{"compound": "SrCCl", "space_group": "C2/m, #12", "method": "r2SCAN", "mean electron mass [m_e]": 0.96}
{"compound": "Sn₂HfC₃", "space_group": "P3m1, #156", "method": "MS0", "mean electron mass [m_e]": 0.57}
{"compound": "BiGaIr₂Nb₂", "space_group": "I4̄2d, #122", "system": "lattice fixed to that of Nb₂Co₂GaBi", "method": "r2SCAN+rVV10", "remark": "doubtful", "mean electron mass [m_e]": 0.22}
{"compound": "C₉H₁₃F₆N₂O₂PRu", "space_group": "P1, #1", "method": "r2SCAN+rVV10", "mean electron mass [m_e]": 33.00}
{"compound": "Al₂RuTi", "space_group": "F4̄3m, #216", "system": "+2.25% biaxial strain parallel to (111)", "method": "HSE06", "mean electron mass [m_e]": 0.38}
{"compound": "InCuSb₂Se₅", "space_group": "Cmc2₁, #36", "method": "r2SCAN+rVV10", "mean electron mass [m_e]": 0.22}
{"compound": "wurtzite ZnS", "space_group": "P63mc", "system": "+1.2% shear strain between [1-100] and [11-20]", "method": "PBEsol", "mean electron mass [m_e]": 0.17, "experiment": "unstrained ZnS (P63mc): electron mass = 0.28 m_e (experimental value quoted from Madelung's 1992 compilation)"}
{"compound": "CaKP", "space_group": "P4/nmm, #129", "method": "r2SCAN", "mean electron mass [m_e]": 0.32}
{"compound": "Cs2OsBr2Cl4", "space_group": "I4/mmm", "method": "r2SCAN+rVV10", "mean electron mass [m_e]": 15.00}
{"compound": "TiThCeN₄", "space_group": "Cmcm, #63", "method": "r2SCAN", "mean electron mass [m_e]": 2.50}
{"compound": "AlSi₄C₄N", "space_group": "R3m, #160", "method": "r2SCAN+rVV10, without spin-orbit coupling, over all directions", "mean electron mass [m_e]": 0.47}
{"compound": "distrontium germanide", "space_group": "Fm3̄m, #225", "method": "MGGAC", "mean electron mass [m_e]": 0.56}
{"compound": "Cs2MgH4", "space_group": "Pnma", "method": "r2SCAN", "mean electron mass [m_e]": 0.76}
{"compound": "WPbSrO₆", "space_group": "P312, #149", "method": "r2SCAN", "mean electron mass [m_e]": 0.50}
{"compound": "Li2CdMoF8", "space_group": "C2/m", "method": "r2SCAN+U", "mean electron mass [m_e]": 35.00}
{"compound": "C₅H₁₁NO₂", "space_group": "P2₁/c, #14", "system": "under 4 GPa", "method": "HSE06+D3(BJ)", "remark": "doubtful", "mean electron mass [m_e]": 3.10}